crystal	symmetry	expt.	functional	relative change in magnetic moment per unit volumetric strain, (dM/M)/(dV/V)	incompressibility K [GPa]
RhPt6Au	P4/mmm, No. 123	-	r2SCAN	1.79	246
alpha-MnAs	P6_3/mmc, No. 194	bulk modulus 28.8 GPa (single crystal, Reuss value from compliances measured by Dörfler and Bärner)	r2SCAN	0.74	73.6
L21 Ni2MnIn	-	-	r2SCAN	0.72	139
CoRhIr4	Pmmn, No. 59	-	r2SCAN	1.70	322
La5Mg4Zn	P4/mmm, No. 123	-	r2SCAN	4.49	35.9
CaCoSn2	Cmcm, No. 63	-	r2SCAN	8.42	56.1
Ca2MnPt3	R-3m, No. 166	-	r2SCAN	0.45	117
MnAg2Au8	C2/m, No. 12	-	r2SCAN	0.20	138
CrMn2SbN	P4/mmm	-	r2SCAN	0.65	91.3
LaTiNbGe2	I-4m2, No. 119	-	r2SCAN	1.37	104
orthorhombic SrRuO3	-	bulk modulus 171.5 GPa (polycrystal, speeds of sound)	r2SCAN	0.06	190
Nb2Fe3Ga	P6_3/mmc, No. 194	-	r2SCAN	1.75	163
MgFe2B4	Immm, No. 71	-	r2SCAN	1.48	193
HfTiPdAg	P4mm	-	r2SCAN	14.5	129
BaCaRh4	F-43m	-	r2SCAN	1.81	117